HSE predicts that Cd2VCl6 [R-3] has a calculated minimum direct band gap of 3.15 eV.
B3LYP gives lead(II) oxide [P4/nmm, No. 129] (remark: it relaxed far from the starting structure) a calculated minimum direct band gap of 3.10 eV. In experiments on PbO (P4/nmm), the smallest direct gap is 2.84 eV (300 K, optical absorption).
GW (G₀W₀@r2SCAN) predicts that Pt₃MgO₆ [Cmmm, No. 65] has a calculated minimum direct band gap of 1.27 eV, a quasiparticle weight at the valence band maximum of 0.72, a QP renormalization factor Z_CBM of 0.74, a calculated E_gap with SO coupling of 1.15 eV and a calculated smallest direct gap including spin–orbit coupling (SOC) of 1.20 eV.
PBE0 gives orthorhombic perovskite neodymium scandate (remark: 4f levels left out) a calculated minimum direct band gap of 6.93 eV. Experiment gives NdScO3 (Pnma) an optical gap of 5.52 eV (extrapolated as a direct edge, at an unstated temperature, by spectroscopic ellipsometry, on a film).